DFT results

Task: estimate the LDA result for Li4HI3 (space group Pm-3m, cubic).
Answer: ΔE_f -1.10 eV/atom

Task: estimate the PBEsol result for B1 strontium selenide (applied [001]–[110] shear of +2.25%).
Answer: polycrystalline longitudinal elastic wave velocity v_l 4.260 km/s, polycrystalline shear wave velocity 2.506 km/s and Debye temperature from elastic constants 266.9 K

Q: What does r²SCAN+rVV10 give for LuAlF6 (space group R-3, rhombohedral)?
A: The total (electronic + ionic) dielectric constant is 6.0.

Task: estimate the PBEsol result for A15 Zr3Au.
Answer: volume 20.2 Å³/atom
In experiments on it, the volume is 20.64 Å³/atom (diffraction).

Q: What does r²SCAN+rVV10 give for Cs2FeCl4 (space group Pnma, orthorhombic)?
A: The computed smallest direct gap is 0.89 eV.

Q: What does PET-MAD, harmonic (on a structure that the potential relaxed and DFT didn't) give for Ag2P3 (space group C2/m, monoclinic)?
A: The lowest Γ-point optical phonon frequency from a machine-learned potential (negative if imaginary) is 36 cm-1, the maximum phonon frequency at Γ from a machine-learned interatomic potential (no NAC) is 440 cm-1, the minimum phonon frequency over cell-doubling q-points with a machine-learned interatomic potential (negative values denote imaginary frequencies) is -16 cm-1, the most negative phonon frequency (MLIP, 0 if no imaginary modes) is -16 cm-1 and the maximum phonon frequency (machine-learning potential) is 447 cm-1.

Task: estimate the HSE06 result for HfI3 (hafnium triiodide) (space group C2/m, monoclinic).
Answer: computed smallest direct gap 1.27 eV, density 5.59 g/cc and E_hull (compound itself excluded from the hull) 59 meV per atom

Task: estimate the HSE06 result for Tl2Hg2CdSe4 (space group C2/m, monoclinic).
Answer: computed electronic band gap 0.49 eV